First-principles data

| crystal | space group | system | theory | remark | result | experiment |
|---|---|---|---|---|---|---|
| Ir(111)/monolayer HfSe2 | - | - | r²SCAN+rVV10 | the sheet didn't stay whole | unrelaxed work of separation W_sep 1.849 J/m²; height of the monolayer above the substrate surface 2.431 Å; work function Φ of the contact 5.593 eV; shift of the vacuum level caused by the 2D overlayer -0.694 eV | - |
| Sm2O3(0001) surface | P-3m1 | 5.8 Å film | r²SCAN | - | E_surf 0.89 J/m² | - |
| Sc3Se2Te2 | C2/m | - | r²SCAN+D3(BJ) | - | ΔEf -1.72 eV per atom | - |
| CoCrS2Br2 | P2_1/m | sheet, 1 layer | r²SCAN+rVV10 | doubtful | cleavage energy Ecl 0.28 J/m² | - |
| SrSnF6 | R-3 | - | r²SCAN | - | elastic stiffness constant C33 18.91 GPa; elastic stiffness constant C44 9.58 GPa; VRH Poisson's ratio -0.175; speed of sound (longitudinal, polycrystalline) 1.953 km/s; aggregate shear-wave velocity VS 1.480 km/s; Debye temperature from elastic constants 173.0 K | - |
| Sr2MgTe3 | P-3m1 | P-3m1 order with 17% unlike pairs | GGA-PBEsol | - | ΔEf -1.40 eV per atom | - |
| Ba3Zr2S7 | C2 | - | r²SCAN+rVV10 | - | computed energy band gap 1.04 eV | Ba3Zr2S7 (P42/mnm): band gap = 1.28 eV (single crystal, 295 K, photoluminescence peak) |
| RbTbSe2 | R-3m | - | HSE | 4f levels left out | computed energy band gap 2.75 eV | - |
| TlNdS2 | R-3m | Co on Nd's site | r²SCAN+rVV10 with HSE06 band edges | further charges may be stable; 4f levels left out | (-/2-) defect level above the top of the valence band 0.98 eV; (-/2-) defect level below the bottom of the conduction band 1.18 eV | - |
| AgCuCdSiSe4 | I-4 | Cd(Ag) defect, in the growth that favours it most | r²SCAN with HSE06 band edges | - | defect formation enthalpy with the Fermi energy at midgap 0.29 eV | - |
| glassy 53.8Al2O3·46.2SrO | - | - | r²SCAN+rVV10 | a learned potential made the glass | Cahill minimum lattice thermal conductivity at 300 K 1.1 W m-1 K-1; high-temperature minimum thermal conductivity (Cahill model) 1.3 W m-1 K-1; compressional wave velocity 6.09 km/s; shear sound velocity 3.32 km/s | - |
| RbSe2Br6 | C2/c | - | r²SCAN+rVV10 | - | Se–Br nearest-neighbor distance 2.41 Å; Rb–Br nearest-neighbor distance 3.46 Å | - |